According to vdW-DF-C09, rhombohedral ScInN₂ in R3m, no. 160 has a calculated E_g (direct) of 1.439 eV.

According to GW (G0W0@PBE), rocksaline MgMoN₂ has a calculated E_g (direct) of 2.184 eV.

According to HSE03, zinc blende CdTe has a calculated E_g (direct) of 1.274 eV. Experimentally, CdTe (F-43m) has a band gap of 1.47 eV (zinc blende, 298 K).

At the HSE06@PBE level, In2GaP3 in Imm2 (-1.6% uniaxial strain along [010]) shows a calculated E_g (direct) of 1.632 eV.

According to DFT (PBEsol), antifluorite K2Se in Fm-3m has a calculated E_g (direct) of 2.257 eV.

According to PBE+D3(BJ), B3 BeTe (ε_[111] = +1%, uniaxial) has a calculated E_g (direct) of 3.728 eV. As measured, unstrained BeTe (zinc blende, F-43m) has a smallest direct gap of 4.1 eV (300 K, optical reflection).

According to HSE06@PBE, zinc blende ZnO has a calculated E_g (direct) of 2.453 eV. As measured, it has a band gap of 3.27 eV (zinc blende).

According to HSE03, monoclinic Sb₄Se₃Te₃ in C2/m, no. 12 has a calculated E_g (direct) of 0.413 eV.

At the GW (G0W0@PBE) level, rock salt SrS in Fm3̄m, no. 225 ((001)-plane biaxial strain: +1.5%) shows a calculated E_g (direct) of 4.448 eV. As measured, unstrained SrS (NaCl type, Fm-3m) has a smallest direct gap of 4.83 eV (single crystal, 2 K, direct gap at X point).

According to optB88-vdW, trigonal GaAl₂NP₂ in P3m1, no. 156 ((0001) plane strained biaxially by -2.25%, remaining dimensions unchanged) has a calculated E_g (direct) of 0.174 eV.

According to GW (G0W0@PBE), rhombohedral Sc₂O₃ in R3m, no. 160 (ε_[112̄0] = +2.4%, uniaxial) has a calculated E_g (direct) of 5.416 eV. Experiment gives unstrained Sc2O3 (Ia-3) a band gap of 6.0 eV (approximate).

According to optB88-vdW, Ga2AlN3 in I-4m2 has a calculated E_g (direct) of 2.320 eV. Experimentally, Ga2AlN3 (alloy, P63mc) has a band gap of 4.09 eV (film, photoluminescence peak).